Al3Pd2Sm in P6/mmm by optB88-vdW -> cell length a 5.433 Å, c-axis length 4.229 Å [experiment: a = 5.413, c = 4.2 Å (diffraction)]
uraninite (O2U) by vdW-DF-cx -> cell length a 5.372 Å [experiment: a = 5.468 Å (fluorite)]
Al5Co4Ta in P4/mmm by DFT-r2SCAN -> cell length a 2.827 Å, c-axis length 15.38 Å, theoretical density 7.453 g/cm³, average distance from each atom to its closest neighbor 2.484 Å, shortest interatomic distance 2.443 Å
CdAlSbS in R3m by DFT-r2SCAN -> cell length a 4.284 Å, c-axis length 20.64 Å, theoretical density 4.453 g/cm³, average distance from each atom to its closest neighbor 2.463 Å
CuMnO2 in P-1, uniaxially strained by +1% along [100] by DFT-HSE06 -> cell length a 2.908 Å, unit cell dimension b 3.173 Å, c-axis length 5.878 Å, theoretical density 5.333 g/cm³, average distance from each atom to its closest neighbor 1.863 Å, d_min(Mn–first shell) 1.923 Å [experiment: CuMnO2 (P-1): a = 2.88 Å (2 K, neutron powder diffraction, on the paper's own axes); unstrained CuMnO2 (crednerite, C2/m): density = 5.49 g/cm³ (calculated from cell)]
OsO2 in P42/mnm by DFT-PBEsol -> cell length a 4.458 Å, c-axis length 3.184 Å [experiment: a = 4.51, c = 3.19 Å (tetragonal)]
FLiO3S in C2/m, under biaxial strain of +1.5% in the (001) plane by r²SCAN+D3(BJ) -> cell length a 8.568 Å, unit cell dimension b 7.587 Å, c-axis length 4.653 Å, theoretical density 2.330 g/cm³, average distance from each atom to its closest neighbor 1.541 Å, d_min(F–first shell) 1.572 Å [experiment: FLiO3S (C2/m): a = 8.54, b = 7.62, c = 4.98 Å (crystal structure determination, on the paper's own axes)]
BaPtZn in P63/mmc, +2% uniaxial strain along [11-20] by DFT-r2SCAN -> cell length a 4.417 Å, c-axis length 9.151 Å, theoretical density 8.414 g/cm³, average distance from each atom to its closest neighbor 2.835 Å, d_min(Pt–first shell) 2.564 Å, longest Pt–X distance (X = first-shell neighbor) 2.574 Å
AlGaPt2Zr2 in P-6m2, Si_{Ga} center, 1 of 6 replaced by DFT-r2SCAN -> cell length a 4.449 Å, c-axis length 6.030 Å, mean distance between the dopant and its 3 nearest neighbours 2.509 Å, change in cell volume per atom -0.232 %
O9Pb3TiZr2 in Cm by DFT-r2SCAN -> cell length a 5.762 Å, unit cell dimension b 17.29 Å, c-axis length 4.227 Å
strontianite (SrCO3) in Pnma by optB88-vdW -> cell length a 5.984 Å, unit cell dimension b 5.134 Å, c-axis length 8.424 Å [experiment: a = 6.023 Å (powder X-ray diffraction, on the paper's own axes)]
F2Xe in I4/mmm by HSE06+D3 -> cell length a 4.393 Å, c-axis length 7.153 Å, theoretical density 4.074 g/cm³, average distance from each atom to its closest neighbor 1.995 Å, d_min(Xe–first shell) 1.995 Å, longest Xe–X distance (X = first-shell neighbor) 1.995 Å [experiment: a = 4.315, c = 6.995 Å (body-centered tetragonal), density = 4.32 g/cm³ (tetragonal, single crystal, from unit cell, X-ray and neutron diffraction)]
stannite-type Cu2GeTe4Zn, Sn_{Cu} center, 1 of 8 replaced by DFT-r2SCAN -> cell length a 6.124 Å, c-axis length 12.13 Å, mean distance between the dopant and its 4 nearest neighbours 2.924 Å, change in cell volume per atom 4.491 %
CuS4Sn2 in I41/amd, Cd_{Cu} center, 1 of 4 replaced by DFT-PBEsol -> cell length a 7.552 Å, c-axis length 10.61 Å, mean distance between the dopant and its 4 nearest neighbours 2.480 Å, change in cell volume per atom 3.789 %
Ge4Sn in Imma by DFT-r2SCAN -> cell length a 4.141 Å, unit cell dimension b 4.144 Å, c-axis length 29.35 Å, theoretical density 5.396 g/cm³, average distance from each atom to its closest neighbor 2.514 Å, d_min(Sn–first shell) 2.612 Å
LaCoNiP2 in I-4m2, +2% biaxial strain in the (001) plane by DFT-r2SCAN -> cell length a 3.883 Å, theoretical density 6.479 g/cm³, average distance from each atom to its closest neighbor 2.435 Å, d_min(La–first shell) 3.159 Å, longest La–X distance (X = first-shell neighbor) 3.331 Å
bcc W by DFT-r2SCAN -> cell length a 3.168 Å, theoretical density 19.20 g/cm³, average distance from each atom to its closest neighbor 2.744 Å, d_min(W–first shell) 2.744 Å, longest W–X distance (X = first-shell neighbor) 2.744 Å [experiment: a = 3.17 Å (bcc), density = 19.3 g/cm³ (cubic)]
tetragonal AgInS2 by revPBE+D3 -> cell length a 5.857 Å, c-axis length 11.211 Å [experiment: a = 5.828, c = 11.19 Å (chalcopyrite, L.T., 298 K)]
BaMg5P4 in P-3m1, uniaxially strained by +2.25% along [1-100] by DFT-r2SCAN -> cell length a 4.316 Å, c-axis length 14.11 Å, theoretical density 2.838 g/cm³, average distance from each atom to its closest neighbor 2.673 Å, d_min(P–first shell) 2.577 Å, longest P–X distance (X = first-shell neighbor) 3.026 Å
HfO8P2Sr in P-3 by DFT-PBEsol -> cell length a 5.229 Å, c-axis length 7.028 Å, theoretical density 4.550 g/cm³, average distance from each atom to its closest neighbor 1.675 Å
HfSe3 in P21/m, Ag_{Se} center (site 2 of 3), 1 of 24 replaced by r²SCAN+rVV10 -> cell length a 5.294 Å, unit cell dimension b 3.727 Å, c-axis length 9.482 Å, average nearest-neighbor distance at the doped site 2.546 Å, change in cell volume per atom -1.508 %
Cu3GeMg2 in R-3m, Si_{Ge} center, 1 of 4 replaced by DFT-r2SCAN -> cell length a 5.006 Å, c-axis length 11.91 Å, mean distance between the dopant and its 6 nearest neighbours 2.412 Å, change in cell volume per atom -0.950 %
GaAl4As5 in I-4m2 by DFT-HSE06 -> cell length a 4.013 Å, c-axis length 28.36 Å, theoretical density 4.016 g/cm³, average distance from each atom to its closest neighbor 2.456 Å, d_min(Ga–first shell) 2.460 Å, longest Ga–X distance (X = first-shell neighbor) 2.460 Å
Br4MgPb in P2/m by r²SCAN+D3(BJ) -> cell length a 6.286 Å, unit cell dimension b 4.030 Å, c-axis length 7.356 Å, theoretical density 4.916 g/cm³, average distance from each atom to its closest neighbor 2.758 Å, mean Mg–neighbor distance (6 nearest neighbors) 2.713 Å